Formula; Symmetry; Case; experimental value; Method; Remark; Result
AuGeSi; Amm2; -; -; r²SCAN; -; "Im ε_inter at ħω = 3 eV 15; Im ε_inter at ħω = 5 eV 9.3"
Ca3Mn2Cu2As4; P-3m1; -; -; r²SCAN; -; "shear modulus μ 44.9 GPa; tensile modulus 110 GPa; Poisson ratio (ν) 0.22; ρ_calc 4.82 g/cm³; inverse volume compressibility 64.0 GPa; Ranganathan–Ostoja-Starzewski anisotropy index 0.16"
ordered W₀.₅Mo₀.₅Se₀.₅S₁.₅; P3m1; -; -; HSE06 with spin–orbit coupling; -; "thermopower S (undoped, a direction, 600 K) -224 μV K⁻¹; thermopower S (undoped, a direction, 900 K) -151 μV K⁻¹"
Cmc21 SrBi2Ta2O9(100) on Amm2 BaTiO3(100); -; -; -; r2SCAN+rVV10; -; "work of separation (WoS) 1.59 J/m^2; shortest nearest-neighbour distance across the interface 1.87 Å; dipole potential step across the interface 1.62 eV"
NaReSiO6; P-1; -; -; r²SCAN; -; cell volume per atom 15 Å^3/atom
calcium cyanamide; R3̄m; Si-on-N substitution (Si(N)); -; r2SCAN with HSE06 band edges; further charges may be stable; "ZPL of the conduction-band-to-defect transition (initial charge state 0) 1.88 eV; Franck–Condon shift for electron capture at charge 0 0.64 eV; average vibrational quantum for electron capture by a centre of charge 0 88 meV; lower bound to the Huang-Rhys S factor for electron capture at a centre in charge state 0 7.3; classical barrier height Eb for radiationless electron capture at defect charge 0 0.60 eV; luminescence peak if a centre of charge 0 captures an electron radiatively 1.24 eV"
calcium metagermanate perovskite; Pnma; -; "volume 10.32 Å³/atom (diffraction); CaGeO3 (triclinic, P-1): formation enthalpy -1285.3 kJ/mol, or -2.6642 eV/atom (298 K)"; the learned potential PET-MAD, at its own relaxed structure and not DFT's; -; "volume V after geometry optimisation with a machine-learned force field 10.38 Å^3/atom; MLFF-predicted E_form after MLFF relaxation -2.475 eV atom⁻¹; MLIP energy above competing phases (MLIP-relaxed structures) 65 meV/atom"
Ra₂CdOsO₆; Fm3̄m; -; -; r²SCAN; -; magnetization M 0.0 μB/atom
magnesium germanium nitride; I4̄2d; -2.4% biaxial strain in the (110) plane; MgGeN2 (Pna21): band gap 4.28 eV (film, optical transmittance); M06-SX; -; calculated E_gap 4.6 eV
Zr₂Co₂Al; P4/mbm; -; -; r²SCAN; -; "Drude plasma frequency 2.71 eV; r.m.s. Fermi speed 2.32 ×10⁵ m/s; resistivity–mean free path product (ρλ) 17.6 ×10⁻¹⁶ Ω m²; lowest Drude plasma frequency 2.45 eV; maximum plasma frequency 3.16 eV; resistivity–mean free path product along the best axis 14.9 ×10⁻¹⁶ Ω m²"
K2LuIO6; Fm-3m; -; -; HSE; -; calculated E_gap 4.0 eV
HfVGa; I4/mmm; -; -; r²SCAN; -; "Hf 5d orbital occupancy per atom 3.0; centre of gravity of the occupied Hf 5d states with respect to the Fermi energy -1.71 eV; V 3d orbital occupancy per atom 3.9; centre of gravity of the occupied V 3d states with respect to the Fermi energy -1.57 eV; Ga 4s orbital occupancy per atom 1.1; centre of gravity of the occupied Ga 4s states with respect to the Fermi energy -6.88 eV"
Hf₂ZrFe₃; P4/mmm; -; -; r²SCAN; -; "nearest-neighbour bond length d(Hf–Fe) 2.72 Å; nearest-neighbour bond length d(Zr–Fe) 2.74 Å"
AgRuCl₆; R3̄; -; -; r²SCAN; -; E_form -0.7 eV atom⁻¹
ZrO₂ (001) (P4₂/nmc) grown on MgTe₂ (100) (Pa3̄); -; -; -; r2SCAN+rVV10; -; "work of separation (WoS) 0.556 J/m^2; shortest nearest-neighbour distance across the interface 2.06 Å; dipole potential step across the interface -0.357 eV"
CdMn5Cl12; C2/m; -; -; r2SCAN+U+rVV10; -; "distance to the convex hull 2 meV/atom; ρ_calc 3.24 g/cm³"